DFT results

When MgTi2O2(PO4)2 in P2_1/c is calculated with DFT-r2SCAN, the computed E_gap is 3.7 eV. Experiment gives it a band gap of 3.37 eV (powder, diffuse reflectance).
When C32H34N4O2 in P-1 is calculated with DFT-HSE06, the computed E_gap is 1.9 eV.